ScTi2B6 (space group P6/mmm) by r2SCAN, at 300 K with vibrations → vibrationally corrected r²SCAN volume at 300 K 9.09 Å³ per atom
TmCo3B2 (space group P6/mmm) by r2SCAN, at 300 K with vibrations → vibrationally corrected r²SCAN volume at 300 K 10.59 Å³ per atom; vs experiment: volume = 10.85 Å³/atom (diffraction)
Na2AuP (space group Cmcm) by r2SCAN, at 300 K with vibrations → vibrationally corrected r²SCAN volume at 300 K 21.95 Å³ per atom
SmNbO4 (space group C2/c) by r2SCAN, at 300 K with vibrations → vibrationally corrected r²SCAN volume at 300 K 13.12 Å³ per atom
Cs2NbSbO6 (space group P2_1/m) by r2SCAN, at 300 K with vibrations → vibrationally corrected r²SCAN volume at 300 K 20.63 Å³ per atom